Formula; Space group; System; Functional; Remark; Result; measured
vacancy-ordered double perovskite rubidium hexachloroplatinate; -; -; HSE06@PBE; -; calculated smallest direct gap 3.245 eV; -
anatase TiO2; I41/amd; -; revTPSS; -; E_f -3.07 eV/atom; formation enthalpy -938.7 kJ/mol, or -3.243 eV/atom (298 K, NIST-JANAF thermochemical tables)
CdSiP1.25As0.75; No. 122; random-alloy phase; HSE06; -; calculated E_gap with SO coupling 1.83 eV; -
AgHgSbSe2; No. 11; holes in the valence band; r2SCAN+SOC; The undoped crystal's own electrons and holes change the coefficient by 10 μV/K or more up to 10¹⁸ per cm³ at 300 K, up to 10¹⁹ at 600 K and up to 10²⁰ at 900 K, and the second set's often at heavier doping and lower temperature too. Those values, of which some even have their sign reversed, hang on the gap, and on giving electrons and holes the same relaxation time. r2SCAN usually makes a gap too narrow. HSE06 gives these bands a gap of 0.33 eV; "absolute Seebeck coefficient S(T = 600 K) at doping level N = 1e+19 cm⁻³ 124 μV/K; absolute Seebeck coefficient S(T = 600 K) at doping level N = 1e+20 cm⁻³ 186 μV/K; absolute Seebeck coefficient S(T = 600 K) at doping level N = 1e+21 cm⁻³ 93 μV/K"; -
In2AlAsSe3; Cm; holes; r2SCAN+SOC; The undoped crystal's own electrons and holes change the coefficient by 10 μV/K or more up to 10¹⁸ per cm³ at 900 K, and the second set's often at heavier doping and lower temperature too. Those values hang on the gap, and on giving electrons and holes the same relaxation time. r2SCAN usually makes a gap too narrow. HSE06 gives these bands a gap of 1.36 eV; "maximum PF/τ at 300 K 12 ×10¹⁰ W/(m K² s); maximum PF/τ at 600 K 21 ×10¹⁰ W/(m K² s); maximum PF/τ at 900 K 27 ×10¹⁰ W/(m K² s)"; -
AlAsO4; P3121; As on Al's site; r2SCAN with HSE06 band edges; further charges may be stable; spectral width of the emission at T = 300 K (e⁻ capture, initial q = +2) 0.80 eV; -
cadmium diarsenide; No. 98; external pressure of 4.5 GPa; PBEsol; -; relative volume variation -8.054 %; -
Tl3Pb2NpS6; No. 12; -; r2SCAN+rVV10; -; net magnetic moment μ 0.00 μ_B/atom; -
Hg4Zn2S3Te3; P3m1; -; SOGGA; -; lowest zone-center optical phonon frequency (negative if imaginary) 13.46 cm⁻¹; -
lithium metagermanate; No. 36; -; revPBE+D3; -; "stiffness matrix element C33 134 GPa; stiffness matrix element C44 50.8 GPa; stiffness matrix element C66 35.4 GPa"; -
FePtO2; No. 166; -; r2SCAN+U; -; magnitude of the Fe spin magnetic moment with spin-orbit coupling 3.92 μB; -
Sc8Fe2Au; No. 12; -; r2SCAN; elastically unstable; elastic modulus c46 19.9 GPa; -
YSc3Se6; No. 11; Zr_Y center, under the most favorable growth conditions for the defect; r2SCAN with HSE06 band edges; -; "formation energy at the VBM for charge state +1 -0.28 eV; formation energy at the VBM for charge state 0 0.81 eV"; -
NpRu2Si2; No. 139; -; r2SCAN; -; "shear modulus μ 85.6 GPa; modulus of elasticity 216 GPa; Poisson's ratio (μ) 0.26; density 9.78 g/cm3; bulk modulus 149 GPa; universal anisotropy index A^U 0.28"; -
HfTaV4; F-43m; -; HISS+SOC; -; V/N 15.2 Å^3/atom; -
Ni2Pd5Au2; No. 2; -; r2SCAN+SOC; -; "MAE/V 0.40 MJ/m³; MAE 0.17 meV per magnetic atom; μ₀H_a 3.8 T; magnetic hardness parameter √(K/(μ₀M_s²)) 2.66; theoretical maximum energy product 14 kJ/m³; μ₀M_spin 0.27 T"; -